[SevenNet-l3i5 (machine-learned potential)] double perovskite Ba2ZnWO6: volume = 14 Å³ per atom; vs experiment: volume 13.37 Å³/atom (diffraction)
[r2SCAN] NpGa2 (#191): energy above the convex hull = 0.0 meV per atom, cohesive energy = 3.89 eV atom⁻¹, crystal density = 9.59 g/cm^3, formation enthalpy with spin-orbit coupling = -0.508 eV atom⁻¹
[r2SCAN] Ba3Al2N4 (Pnna), (001) surface, ending in 3 Ba over 2 N, from the bulk band edges (remark: The ionisation energy lies outside the usual range, so it may be wrong): surface ionisation energy = 1.4 eV
[r2SCAN] PbTa3S6 (#193): reflectance dip wavelength = 520 nm, reflectance at the dip minimum = 30 %
[r2SCAN+rVV10] InSiTe3 (#162): modulus of elasticity in shear = 15.9 GPa, modulus of elasticity = 39.9 GPa, Poisson's ratio ν = 0.26, crystal density = 5.58 g/cm^3, hydrostatic bulk modulus = 23.0 GPa, A^U = 2.5
[r2SCAN] amorphous Co57B32P11 (remark: a learned potential made the glass): volumetric mass density = 7.42 g/cm^3
[r2SCAN+rVV10 shifted to the HSE06 gap] Cd4MnTe4Se (#82): static refractive index n(0) = 2.62, optical permittivity ε_opt = 6.84, n(589 nm) = 2.98, birefringence in the long-wavelength limit = 0.006, birefringence at 589 nm = 0.022, photon energy hν at the 1 per micron onset of direct absorption = 1.88 eV
[r2SCAN] Li4Ca(BO3)2 (#58): bulk/shear modulus ratio = 2.25, longitudinal sound velocity = 7.58 km/s, S-wave velocity VS = 4.01 km/s, average sound velocity = 4.48 km/s, Debye temperature = 622 K, κ_min = 1.9 W m-1 K-1
[r2SCAN] RuNi2Si4 (#166): length of lattice vector a = 3.579 Å, c-axis length = 25.19 Å, crystal density = 5.898 g/cm^3, average nearest-neighbor distance = 2.329 Å
[PBE0, of the electrons alone, at long wavelengths] Ba3Hf2O7 (I4/mmm): refractive index anisotropy (Δn) = 0.011, refractive index = 1.980
[PBEsol] PtSi2 (#58), point defect Bi(Si), substitution level 1/16: density of electronic states g(E) within roughly 0.4 eV on either side of the Fermi level = 0.314 states/eV per atom
[r2SCAN] Sc3SiN (Pm-3m): Im ε_inter at ħω = 3 eV = 9.7, Im ε_inter at ħω = 5 eV = 8.7
[r2SCAN] Ho2UO6 (#71): effective mass of electrons along the crystallographic a axis = 1.3 m₀, me* along b = 23 m₀
[r2SCAN] LaYPt10 (#47): real part of the dielectric function at 633 nm = -7.3, Im(ε) at 633 nm = 24
[r2SCAN] Tl2NpO4 (#139): ΔHf = -2.1 eV atom⁻¹
[r2SCAN] Na2Er2B2TeO10 (#14), calculated at 300 K: 100 × F_cubic/F_harmonic at classical thermal displacements = 14, percentage of the inverse lifetime of heat-carrying phonons due to four-phonon collisions = 9, percent of lattice heat conduction due to interband phonon tunneling = 10